Simulation summary

Crystal	Symmetry	System	Functional	Remark	Volume [Å³/atom]	experimental value
thallium nickel vanadium fluoride Tl₂NiVF₆	Fm3̄m	-	r2SCAN+U	-	14.2	-
CuIn₃As₂Te₂	P4̄m2	-	r2SCAN+rVV10	-	29.0	-
ordered TiP₀.₅Sb₀.₅	P6₃/mmc	+1% uniaxial strain along [11-20]	LDA+SOC	-	17.1	-
TlHg₃Cd₃SnAs₃Se₁₂	P1	-	r2SCAN+rVV10	-	29.0	-
lanthanum molybdenum oxide La₆MoO₁₂	R3̄	-	r2SCAN	-	16.0	-
Sr4Ti3O10	I4/mmm	-0.5% biaxial strain in the (001) plane	PBEsol	-	12.4	-
hafnium tantalum niobium carbide HfTaNb₂C₄	P2/m	-	r2SCAN	-	11.5	-
zirconium tantalum molybdenum sulfide ZrTaMo₂S₈	Pmm2	-	GFN1-xTB (tight binding)	doubtful: it relaxed to a cell whose proportions differ from the given one's by over 8%	18.2	-
Fr₃Au₄ intermetallic	Cmcm	-	r2SCAN	-	35.2	-
Mg2V2O7	C2/m	-1% biaxial strain in the (100) plane	PBEsol	-	11.9	unstrained Mg2V2O7 (P-1): volume = 12.13 Å³/atom (diffraction)
thallium telluride Tl₂Te	P3̄m1	+1.5% biaxial strain in the (0001) plane	MACE-MPA-0 (machine-learned potential)	-	38.8	unstrained Tl2Te (C2/c): volume = 32.68 Å³/atom (293 K, diffraction)
nickel manganese selenide NiMnSe₃	R3̄	-	r2SCAN	-	19.0	-
Tl2ZnI4	P21	-	r2SCAN+rVV10	-	38.7	volume = 38.66 Å³/atom (diffraction)
scandium phosphide Sc₃P₂	Pnma	-	PBEsol	-	18.3	-
La2MoN3	Immm	-	r2SCAN	-	15.8	-
Ga₈As₇N	F4̄3m	-	r2SCAN	-	21.1	-
yttrium platinum gallium boride Y₂Pt₆GaB	R3̄m	-	r2SCAN	-	17.5	-
Zr8AgAuIn2	C2/m	-	HISS+SOC	-	21.8	-
dysprosium chromium selenide DyCrSe₃	Pnma	-	r2SCAN+rVV10	-	21.0	-
Y5Co2In2	P-1	-	r2SCAN	-	25.0	-
rubidium thallium iodide Rb₂TlI₃	Immm	-1.5% biaxial strain in the (001) plane	PBEsol	-	45.1	-
LiFeV(PO₄)₂F₂	P1	-	r2SCAN+U	-	11.4	-
Sr2Mg4Au3Zn	P-4m2	-	r2SCAN	-	23.9	-
Ca₃Mg₇Pd₄ intermetallic	C2/m	-	r2SCAN	-	21.9	-